First-principles data

CoO2 (P-4m2) was studied in r²SCAN+U+rVV10, where its largest atomic moment equals 2.15 μB, its magnetisation equals 0.00 T, its size of the spin polarisation at Fermi level equals 0.0 % and its lead of parallel spins over the best other order equals -291 meV per magnetic atom. When Fe6LuGe6 (P6/mmm) is measured, the ordered moment is 1.45 μB (powder, for Fe, 295 K, neutron diffraction). Within GGA-PBE, hexagonal Fe₆LuGe₆ (No. 191) is found to have a largest atomic moment of 1.88 μB, a magnetisation of 0.00 T, a size of the spin polarisation at Fermi level of 0.0 % and a lead of parallel spins over the best other order of -21 meV per magnetic atom. Measurements on UPSe (P4/nmm) find an ordered moment of 1.4 μB (ZrSiS type, for U). Measurements on UPSe (I4/mmm) find a saturation moment per atom of 0.3433 μB (5 K, spontaneous moment from easy-axis magnetisation). tetragonal UPSe (No. 129) was studied in r²SCAN+rVV10 (remark: the magnetic order is undecided), where its largest atomic moment equals 2.26 μB, its magnetisation equals 0.45 T, its size of the spin polarisation at Fermi level equals 77 % and its lead of parallel spins over the best other order equals 1 meV per magnetic atom. Experimentally, V2O5P (C2/c) has an ordered moment of 1.4 μB (single crystal, for V, 4 K, single-crystal neutron diffraction). Experimentally, VP0.5O2.5 (alloy, C2/c) has a saturation moment per atom of 0.0775 μB (2 K, magnetisation). Within r2SCAN meta-GGA, triclinic V₂O₅P (No. 2) is found to have a largest atomic moment of 1.96 μB, a magnetisation of 0.10 T, a size of the spin polarisation at Fermi level of 14 % and a lead of parallel spins over the best other order of -190 meV per magnetic atom. orthorhombic Np₂Li₇N₆ (No. 65) was studied in r2SCAN meta-GGA, where its largest atomic moment equals 1.52 μB, its magnetisation equals 0.00 T, its size of the spin polarisation at Fermi level equals 0.0 % and its lead of parallel spins over the best other order equals -31 meV per magnetic atom. MgMnFe4O8 (C2/m) was studied in r²SCAN+U, where its largest atomic moment equals 4.04 μB, its magnetisation equals 0.39 T and its lead of parallel spins over the best other order equals -265 meV per magnetic atom. triclinic TiFe₃O₆ (No. 1) was studied in r²SCAN+U, where its largest atomic moment equals 3.95 μB, its magnetisation equals 0.56 T and its lead of parallel spins over the best other order equals -103.6 meV per magnetic atom. Within r2SCAN meta-GGA, tetragonal CuMnLaGe₂ (No. 129) is found to have a largest atomic moment of 3.75 μB, a magnetisation of 0.00 T, a size of the spin polarisation at Fermi level of 0.0 % and a lead of parallel spins over the best other order of -82 meV per magnetic atom.